Computed values

Calculations on HfNbZn2 [Fm-3m] with DFT-PBEsol (remark: without LO-TO splitting) yield a highest zone-center phonon of 195 cm⁻¹.

Calculations on CsCuO [Cmcm] with r²SCAN+rVV10 (remark: without LO-TO splitting) yield a highest zone-center phonon of 633 cm⁻¹.

Calculations on LN-type zinc metatitanate (-3% axial strain in the [0001] direction) with r²SCAN+D3(BJ)-ATM (remark: without LO-TO splitting) yield a highest zone-center phonon of 794 cm⁻¹.

As measured, unstrained SrTiO3 (cubic perovskite, Pm-3m) has a highest zone-centre phonon of 544 cm⁻¹ (single crystal, 300 K, infrared ellipsometry). Calculations on cubic strontium titanate ([110], [001] shear strain component = +1.12%) with r²SCAN+D3(BJ)-ATM (remark: without LO-TO splitting) yield a highest zone-center phonon of 545 cm⁻¹.

With MACE-MPA-0 (machine-learned potential), we obtain for Ba₅Bi₂OS [P4/mmm] (remark: without LO-TO splitting) a highest zone-center phonon of 234 cm⁻¹.

With DFT-PBEsol, we obtain for Nb₂WSi₆ [C222] (in the unit cell of V₂WSi₆) (remark: without LO-TO splitting) a highest zone-center phonon of 477 cm⁻¹.

Calculations on HfAgGa [P-6m2] with DFT-PBEsol (remark: without LO-TO splitting) yield a highest zone-center phonon of 224 cm⁻¹.

Calculations on LuAuF6 [R-3] with hybrid DFT (HSE06) (remark: doubtful: the result may have an error that comes from the set-up or the analysis; without LO-TO splitting) yield a highest zone-center phonon of 748 cm⁻¹.

With r²SCAN+U, we obtain for MgInMoF₆ [P-31c] (remark: without LO-TO splitting) a highest zone-center phonon of 536 cm⁻¹.

Calculations on RbK₃Au₂As₂ [Pm] with r²SCAN+rVV10 (remark: without LO-TO splitting) yield a highest zone-center phonon of 214 cm⁻¹.

With r²SCAN+rVV10, we obtain for Cs₂Te₂ [Pbam] (remark: without LO-TO splitting) a highest zone-center phonon of 174 cm⁻¹.

Calculations on Mo₃Sn [P4/mmm] with DFT-PBEsol (remark: without LO-TO splitting) yield a highest zone-center phonon of 254 cm⁻¹.

With WC, we obtain for NbAu2 [I4/mmm] (remark: without LO-TO splitting) a highest zone-center phonon of 200 cm⁻¹.

Calculations on MgYIr₄ [F-43m] with PET-OMat-S (machine-learned potential) (remark: without LO-TO splitting) yield a highest zone-center phonon of 241 cm⁻¹.

Experiment gives unstrained NbAs2 (monoclinic, C2/m) a highest zone-centre phonon of 300 cm⁻¹ (single crystal, 10 K, polarized Raman scattering). Calculations on niobium diarsenide [C2/m] (biaxially strained by +0.5% in the (001) plane) with DFT-PBEsol (remark: without LO-TO splitting) yield a highest zone-center phonon of 291 cm⁻¹.

Calculations on HfIrAuIn [F-43m] with PET-OMAD-S (machine-learned potential) (remark: without LO-TO splitting) yield a highest zone-center phonon of 152 cm⁻¹.